When tetragonal CuPS3 (P4_2/mnm) is calculated with PBEsol, the lattice constant a is 5.251 Å, the unit-cell parameter c is 14.80 Å, the ρ is 3.105 g/cm³ and the average nearest-neighbor distance ⟨d_NN⟩ is 2.093 Å. Experimentally, CuPS3 (P42/mnm) has a = 5.256, c = 15.066 Å (X-ray diffraction).
When monoclinic Hf2Zr2Se7Te (Pm) ([100] axis strained uniaxially by +1.5%) is calculated with HSE06+D3, the lattice constant a is 6.638 Å, the lattice parameter b is 3.780 Å, the unit-cell parameter c is 12.79 Å, the ρ is 6.314 g/cm³, the average nearest-neighbor distance ⟨d_NN⟩ is 2.686 Å and the minimum distance from Hf to its nearest neighbors is 2.643 Å.
When tetragonal Mg2CdHgTe4 (I-4) is calculated with HSE06, the lattice constant a is 6.501 Å, the unit-cell parameter c is 13.06 Å, the ρ is 5.248 g/cm³, the average nearest-neighbor distance ⟨d_NN⟩ is 2.807 Å, the minimum distance from Mg to its nearest neighbors is 2.794 Å and the distance from magnesium to the furthest atom in its first coordination sphere is 2.794 Å.
We ran r²SCAN on Au replacing Zn (Au_Zn) in cubic ZnPo (F-43m) (substituted fraction x = 1/16) and found that its lattice constant a is 6.325 Å, its average nearest-neighbor distance at the 4-coordinate dopant site is 2.796 Å and its relative change in volume per atom is 0.014 %.
When Nb substituting for Cu in Ti4Cu2O (Fd-3m) (1 in 8) is calculated with r²SCAN, the lattice constant a is 11.46 Å, the average nearest-neighbor distance at the 12-coordinate dopant site is 2.744 Å and the relative change in volume per atom is 1.909 %.
When Lu replacing In (Lu_In) in 2H-InAs (substituted fraction x = 1/18) is calculated with r²SCAN, the lattice constant a is 4.322 Å, the unit-cell parameter c is 7.091 Å, the average nearest-neighbor distance at the 4-coordinate dopant site is 2.711 Å and the relative change in volume per atom is 0.684 %.
We ran r²SCAN on ScAgZn6 (Cmmm) (P4/mmm order) and found that its lattice constant a is 5.864 Å, its lattice parameter b is 5.930 Å, its unit-cell parameter c is 7.160 Å, its ρ is 7.271 g/cm³ and its average nearest-neighbor distance ⟨d_NN⟩ is 2.726 Å.
We ran HSE06 on rock-salt NbC and found that its lattice constant a is 4.452 Å. In the lab, NbC (Fm-3m) shows a = 4.469 Å.
We ran r2SCAN+D3(BJ) on trigonal Sn3SSe5 (P3m1) (pressure: 2 GPa) and found that its lattice constant a is 3.768 Å, its unit-cell parameter c is 17.75 Å, its ρ is 5.958 g/cm³, its average nearest-neighbor distance ⟨d_NN⟩ is 2.668 Å and its ⟨d_NN⟩ (Sn site, 6-fold coordination) is 2.673 Å.
We ran r²SCAN on orthorhombic MoP2 (Cmc2_1) and found that its lattice constant a is 3.162 Å, its lattice parameter b is 11.20 Å, its unit-cell parameter c is 5.002 Å, its ρ is 5.923 g/cm³, its average nearest-neighbor distance ⟨d_NN⟩ is 2.267 Å and its minimum distance from Mo to its nearest neighbors is 2.481 Å. Measurements on it find a = 3.13, b = 11.12 Å (single crystal, single-crystal X-ray diffraction, on the paper's own axes).
When cubic Al3BN4 (P-43m) (pressure: 1.5 GPa) is calculated with r²SCAN, the lattice constant a is 4.184 Å, the ρ is 3.351 g/cm³, the average nearest-neighbor distance ⟨d_NN⟩ is 1.735 Å, the minimum distance from B to its nearest neighbors is 1.655 Å, the distance from boron to the furthest atom in its first coordination sphere is 1.655 Å and the relative volume change is -0.619 %.
We ran r²SCAN on monoclinic ScCoTiSi2 (C2/m) and found that its lattice constant a is 9.524 Å, its lattice parameter b is 3.888 Å, its unit-cell parameter c is 9.187 Å, its ρ is 4.665 g/cm³, its average nearest-neighbor distance ⟨d_NN⟩ is 2.410 Å and its lattice angle β of the conventional cell is 119.5 °.
When cubic Mn3Ga (Fm-3m) (under biaxial strain of +2% in the (111) plane) is calculated with PBEsol, the lattice constant a is 5.765 Å, the ρ is 8.133 g/cm³, the average nearest-neighbor distance ⟨d_NN⟩ is 2.444 Å, the minimum distance from Ga to its nearest neighbors is 2.455 Å, the distance from gallium to the furthest atom in its first coordination sphere is 2.510 Å and the out-of-plane strain normal to (111) is -0.970 %. In the lab, Mn3Ga (D0_3, Fm-3m) shows a = 5.91 Å (cubic, out-of-plane parameter, film on V (001)). In the lab, unstrained Mn3Ga (tetragonal, I4/mmm) shows a density of 7.184 g/cm³ (300 K, from X-ray cell).
We ran vdW-DF3-opt2 on 2-MnP4 (P-1) and found that its lattice constant a is 5.103 Å, its lattice parameter b is 5.817 Å, its unit-cell parameter c is 5.850 Å, its angle between the b and c axes is 107.29 °, its lattice parameter β is 115.92 ° and its unit-cell parameter γ is 93.91 °. When MnP4 (P-1) is measured, a = 5.861, b = 5.104, c = 5.836 Å (diffraction, on the paper's own axes).
When rhombohedral Sn3GeSi (R3m) is calculated with r²SCAN, the lattice constant a is 4.368 Å, the unit-cell parameter c is 53.42 Å, the ρ is 5.155 g/cm³, the average nearest-neighbor distance ⟨d_NN⟩ is 2.604 Å, the minimum distance from Si to its nearest neighbors is 2.405 Å and the distance from silicon to the furthest atom in its first coordination sphere is 2.652 Å.
We ran r2SCAN+rVV10 on trigonal WMo3S6Te2 (P3m1) and found that its lattice constant a is 3.259 Å, its unit-cell parameter c is 25.85 Å, its ρ is 6.420 g/cm³ and its average nearest-neighbor distance ⟨d_NN⟩ is 2.464 Å.
We ran r²SCAN on InGa3AsPSb2 (I212121) and found that its lattice constant a is 5.959 Å, its lattice parameter b is 5.963 Å, its unit-cell parameter c is 23.84 Å, its ρ is 5.280 g/cm³ and its average nearest-neighbor distance ⟨d_NN⟩ is 2.532 Å.
When monoclinic C7H8N4Se (P2_1) is calculated with r2SCAN+D3(BJ) (remark: doubtful: two programs disagree under rVV10), the lattice constant a is 4.330 Å.
When tetragonal BaAl2S4 (I422) is calculated with HSE06, the lattice constant a is 7.812 Å, the unit-cell parameter c is 5.896 Å, the ρ is 2.949 g/cm³ and the average nearest-neighbor distance ⟨d_NN⟩ is 2.406 Å.
When InScPt2Ga2 (P-3m1) (at 5 GPa) is calculated with r²SCAN, the lattice constant a is 4.358 Å, the unit-cell parameter c is 6.091 Å, the ρ is 11.43 g/cm³, the average nearest-neighbor distance ⟨d_NN⟩ is 2.648 Å, the minimum distance from Pt to its nearest neighbors is 2.521 Å and the distance from platinum to the furthest atom in its first coordination sphere is 3.249 Å.
When body-centered cubic Nb is calculated with r2SCAN+D3, the lattice constant a is 3.282 Å. Experimentally, it has a = 3.3 Å (293 K, X-ray diffraction).
When Hf2ZrS3Te3 (P3m1) is calculated with rVV10, the lattice constant a is 3.822 Å, the unit-cell parameter c is 19.12 Å, the ρ is 6.367 g/cm³ and the average nearest-neighbor distance ⟨d_NN⟩ is 2.730 Å.
When Ga substituting for Si (site 2 of 4) in Ge2Si (Cm) (12.5% Ga) is calculated with r²SCAN, the lattice constant a is 20.47 Å, the lattice parameter b is 3.924 Å, the unit-cell parameter c is 6.541 Å, the average nearest-neighbor distance at the 4-coordinate dopant site is 2.413 Å and the relative change in volume per atom is 0.501 %.
We ran r²SCAN on trigonal BaYCu2Ga2 (P-3m1) ([1-100] axis strained uniaxially by +2.4%) and found that its lattice constant a is 4.561 Å, its unit-cell parameter c is 7.815 Å, its ρ is 5.919 g/cm³, its average nearest-neighbor distance ⟨d_NN⟩ is 2.798 Å, its minimum distance from Ba to its nearest neighbors is 3.581 Å and its distance from barium to the furthest atom in its first coordination sphere is 3.907 Å.
When monoclinic In6S7 (P2_1/m) (under biaxial strain of -0.75% in the (001) plane) is calculated with r²SCAN, the lattice constant a is 9.100 Å, the lattice parameter b is 3.880 Å, the unit-cell parameter c is 17.49 Å, the ρ is 5.017 g/cm³, the average nearest-neighbor distance ⟨d_NN⟩ is 2.607 Å and the minimum distance from In to its nearest neighbors is 2.538 Å. Experimentally, In6S7 (P21/m) has a = 9.088 Å (on the paper's own axes).
When monoclinic Ca3Au9Sn2 (C2/m) is calculated with r²SCAN, the lattice constant a is 14.11 Å, the lattice parameter b is 10.57 Å and the unit-cell parameter c is 4.288 Å.
When a 2D slab of Ga2TeSe is calculated with r2SCAN+D3(BJ), the lattice constant a is 3.916 Å, the average nearest-neighbor distance ⟨d_NN⟩ is 2.497 Å and the z_max − z_min of the atomic positions is 4.845 Å.
When MnCr2SiSe6 (R3) is calculated with HSE06, the lattice constant a is 6.410 Å, the unit-cell parameter c is 17.29 Å, the ρ is 5.351 g/cm³, the average nearest-neighbor distance ⟨d_NN⟩ is 2.490 Å, the minimum distance from Mn to its nearest neighbors is 2.588 Å and the distance from manganese to the furthest atom in its first coordination sphere is 2.743 Å.
When rhombohedral NaLiGeTeO6 (R3) (under biaxial strain of +1% in the (0001) plane) is calculated with HSE06, the lattice constant a is 5.108 Å, the unit-cell parameter c is 15.93 Å, the ρ is 4.514 g/cm³, the average nearest-neighbor distance ⟨d_NN⟩ is 1.948 Å, the minimum distance from Li to its nearest neighbors is 1.952 Å and the distance from lithium to the furthest atom in its first coordination sphere is 1.952 Å.
When zinc-blende GaN (F-43m) ([111] axis strained uniaxially by +2.25%) is calculated with r²SCAN, the lattice constant a is 4.529 Å, the ρ is 5.988 g/cm³, the average nearest-neighbor distance ⟨d_NN⟩ is 1.956 Å, the minimum distance from Ga to its nearest neighbors is 1.956 Å, the distance from gallium to the furthest atom in its first coordination sphere is 1.977 Å and the average strain perpendicular to the loading direction is -0.367 %. Experiment gives unstrained GaN (zincblende, F-43m) a density of 6.095 g/cm³. Experiment gives unstrained GaN (β, F-43m) a = 4.52 Å.
When Cs2Hg6S7 (P42nm) is calculated with r2SCAN0, the lattice constant a is 14.083 Å and the unit-cell parameter c is 4.189 Å. In the lab, it shows a = 13.958, c = 4.159 Å (tetragonal).
When KZn4(BO3)3 (P2/c) is calculated with optB88-vdW, the lattice constant a is 6.900 Å, the lattice parameter b is 5.028 Å, the unit-cell parameter c is 12.491 Å and the lattice parameter β is 92.22 °.